| crystal | space group | system | measured | method | remark | result |
|---|---|---|---|---|---|---|
| CdSeTeZn | Cc | - | - | hybrid DFT (HSE06) | - | theoretical band gap 1.77 eV |
| BaCaO₆Ti₂ | Pmm2 | - | - | DFT (r2SCAN) | - | energy of formation -3.40 eV per atom |
| F₆Li₂MgPd | P1 | - | - | hybrid DFT (HSE06) | - | theoretical band gap 3.66 eV |
| EuO₁₆Pd₂S₄ | C2/m | - | - | DFT (r2SCAN) | - | states at the Fermi level per eV per atom of its element (Eu 5d) 0.005; states at the Fermi level per eV per atom of its element (Eu 4f) 4.95; states at the Fermi level per eV per atom of its element (Pd 4d) 1.19; states at the Fermi level per eV per atom of its element (S 3p) 0.006; states at the Fermi level per eV per atom of its element (O 2p) 0.15 |
| FeO | C2/c | - | FeO (R-3m): volume = 10.05 Å³/atom (10 K, diffraction) | r2SCAN+U+rVV10 | - | volume 10.2 Å³ per atom |
| Co₄NiS₈V | R3m | - | - | r2SCAN+U and HSE06 | - | elastic constant (C11) 143 GPa; elastic constant (C12) 62.9 GPa; elastic constant (C13) 68.3 GPa; elastic constant (C22) 186 GPa; elastic constant (C23) 72.3 GPa; elastic constant (C33) 187 GPa |
| Al₃Fe | P4₂/mnm | temp. 600 K | - | DFT (r2SCAN) | - | frequency below which heat is carried (50%) 84 cm-1; frequency below which heat is carried (90%) 237 cm-1 |
| Ag₂CoRhTe₈ | C2/m | - | - | r2SCAN+rVV10 | - | energy of formation -0.16 eV per atom |
| Au4In2AlSn3 | P3m1 | - | - | DFT (r2SCAN) | - | energy of formation -0.20 eV per atom |
| D024 Pt₃Zr | - | (0001) face, film 16.2 angstroms in thickness | - | DFT (r2SCAN) | - | theoretical band gap 0.00 eV |
| cinnabar CdTe | P3121 | P substituting for Cd, 1 in 12 | - | DFT-PBEsol | doubtful | net spin moment of the cell 0.333 μB; largest spin moment on one atom 0.106 μB |
| Cs2ThSe3 | C2/m | - | - | hybrid DFT (HSE06) | - | theoretical band gap 3.27 eV |
| Ca₂Fe₆P₅ | I4/mmm | - | - | DFT (r2SCAN) | - | elastic constant (C11) 149 GPa; elastic constant (C12) 65.9 GPa; elastic constant (C13) 38.9 GPa; elastic constant (C33) 70.0 GPa; elastic constant (C44) 30.3 GPa; elastic constant (C66) 65.8 GPa |
| Mg2ZnO3 | P-3m1 | Zn on Mg's site, in the growth that favours it most | - | r2SCAN with HSE06 band edges | - | formation energy with Fermi level in mid gap 0.28 eV |
| CdCl₃Tl | Pnma | - | CdCl3Tl (phase not stated): density = 5.31 g/cm³ | r2SCAN+rVV10 | - | energy above hull 0.0 meV/atom; cohesive energy 2.90 eV/atom; density 5.46 g/cm³; formation energy with spin-orbit coupling -1.342 eV/atom |
| BiKLi₆O₆ | R-3m | CB electrons | - | HSE06 with spin–orbit coupling | - | highest power factor over relaxation time (300 K) 2.9 ×10¹⁰ W/(m K² s); highest power factor over relaxation time (600 K) 7.9 ×10¹⁰ W/(m K² s); highest power factor over relaxation time (900 K) 14 ×10¹⁰ W/(m K² s) |